Calculated properties

With r²SCAN+rVV10, we obtain for TlLaCd3Se5 (R3m, No. 160) a magnetic moment of 0.00 μB per atom.
Calculations on CuAu-ordered InGaP2 (P-4m2) (-1% biaxial strain in the (001) plane) with GGA-PBEsol yield a bulk modulus of 78 GPa.
With r²SCAN+rVV10, we obtain for Sc(OH)2Br (Pna21) a density of 3.27 g/cm³, an energy above competing phases of 18 meV/atom and a cohesive energy of 4.75 eV/atom.
Calculations on HfV3O8 (P2/m, No. 10) with DFT-LDA yield a volume of 10.1 Å³ per atom.
Calculations on Ga3PSb2 (Imm2, No. 44) with SCAN yield a volume of 25.5 Å³ per atom.
With r²SCAN, we obtain for Li2ThMoN4 (I-42m, No. 121) a quadrupole resonance frequency of ⁷Li of 0.138 MHz and a quadrupole coupling of ⁷Li of 0.277 MHz.
With r²SCAN+rVV10, we obtain for Ba2SrCl6 (P-6) a volume of 27.7 Å³ per atom.
Calculations on tin(II) bromide iodide (SnIBr) (Pnma, No. 62) with r²SCAN, of the electrons alone, at long wavelengths yield a birefringence of 0.337 and a refractive index of 2.506.
Calculations on CsMnHfSbTe2 (Cmcm, No. 63) with r²SCAN+rVV10 yield a density of 6.31 g/cm³, an energy above competing phases of 72 meV/atom and a cohesive energy of 3.94 eV/atom.
With linear response in PBEsol, we obtain for LaCd2 (P6/mmm, No. 191) an electron-phonon coupling λ of 0.72.
With r²SCAN, we obtain for LuCoSn (Pnma, No. 62) a largest atomic moment of 1.50 μB, a magnetisation of 0.00 T, a size of the spin polarisation at Fermi level of 0.0 % and a lead of parallel spins over the best other order of -62 meV per magnetic atom.
With HSE, we obtain for niobium oxytrifluoride (NbOF3) (Cmcm, No. 63) a calculated band gap of 4.04 eV.
With r²SCAN, we obtain for metaboric acid (HBO2) (Pna2_1, No. 33) a density of 2.70 g/cm³ and a cohesive energy of 5.45 eV/atom. In experiments on HBO2 (phase not stated), the density is 2.49 g/cm³.
Calculations on Ta3Au7Cd6 (P4/mmm, No. 123) (spin polarisation off) with r²SCAN+rVV10 yield a density of 14.75 g/cm³, a cohesive energy of 3.91 eV/atom and a states at Fermi level of 0.326 per eV per atom.
Calculations on Ta2Mn3OsC (P4/mmm, No. 123) with r²SCAN yield a root-mean-square Fermi velocity of 3.99 10⁵ m/s and an excess of the majority spin's squared plasma frequency over the minority's of -4.3 eV².
Calculations on SrMgH4 (Cmc2_1, No. 36) with r²SCAN+rVV10 yield a density of 2.62 g/cm³ and a cohesive energy of 2.69 eV/atom.
Calculations on 3C-aluminum nitride with HSE06@PBE yield a calculated smallest direct gap of 5.507 eV. Measurements on AlN (F-43m) find a smallest direct gap of 5.93 eV (film, spectroscopic ellipsometry).
With r²SCAN, we obtain for NiAs-type ScTe (P63/mmc) (+2.4% uniaxial strain along [0001]) a resistivity times mean free path, ρλ (in the basal plane) of 24.95 10⁻¹⁶ Ω m², a resistivity times mean free path, ρλ (along c) of 12.73 10⁻¹⁶ Ω m², an energy relative to the unstrained cell of 2.307 meV/atom and a uniaxial stress, positive in tension of 1.274 GPa.
With HSE, we obtain for MgCdSn2O6 (R3, No. 146) a calculated band gap of 3.22 eV.
Calculations on orthorhombic copper monosulfide (wavelength: 633, thickness: 10) with PBE, for the best-conducting or the mean polarisation yield an energy of the lowest plasmon for the best-conducting or the mean polarisation of 1.67 eV.
With TPSS, we obtain for magnesite (MgCO3) (R-3c) (-0.5% biaxial strain in the (0001) plane) a calculated smallest direct gap of 5.791 eV.
Calculations on KNi3InS2 (R-3m) with r²SCAN yield a largest atomic moment of 0.30 μB, a magnetisation of 0.00 T, a size of the spin polarisation at Fermi level of 29 % and a lead of parallel spins over the best other order of 8.8 meV per magnetic atom.
Calculations on Ni3GaAl (R-3m, No. 166) with r²SCAN yield a magnetic moment of 0.00 μB per atom.
With PET-OMat-S (machine-learned potential), we obtain for Te replacing P (site 1 of 2) in cubic magnesium phosphide (1 out of 16) a substitution energy of 0.36 eV.
Calculations on Li5CuBi2 (I-42d, No. 122) with r²SCAN+rVV10 yield a density of 6.05 g/cm³ and a cohesive energy of 2.62 eV/atom.
With PET-OMAD-S (machine-learned potential), we obtain for rock-salt SnTe (Fm-3m) (remark: without LO-TO splitting) a highest zone-center phonon of 32 cm⁻¹. Measurements on it find a zone-centre TO phonon of 3.2 meV (rock salt, 4 K).
Calculations on ScYAlN3 (P3m1, No. 156) with MACE-MPA-0 (machine-learned potential) yield a shear modulus (Hill average) of 107.6 GPa, a Young's modulus (Hill average) of 269.5 GPa, an elastic constant C11 of 333.5 GPa, an elastic constant C12 of 127.0 GPa, an elastic constant C13 of 81.44 GPa and an elastic constant C33 of 382.5 GPa.
With r²SCAN, we obtain for IrGa3 (P6_3/mmc, No. 194) a calculated band gap of 0.00 eV.
With r²SCAN+rVV10, we obtain for As4S (Pmma) a hole mass in the heaviest direction of 1.54 mₑ, a holes' distance to the next band at their edge of 0.14 eV, an electrons' least distance to the next band, among the states near their edge of 0.42 eV, a holes' least distance to the next band, among the states near their edge of 0.04 eV and a mean hole mass within the layers of 0.65 mₑ.
With LDA (VWN), we obtain for zinc-blende aluminum phosphide ((001) in-plane biaxial strain of +3%) a hole mass (harmonic mean over directions) of 0.323 m_e.
Calculations on Lu4Ag4O9 (Cm, No. 8) with r²SCAN yield a volume of 14.7 Å³ per atom.
With r²SCAN, we obtain for half-Heusler TaFeSb an electron effective mass of 0.38 electron masses.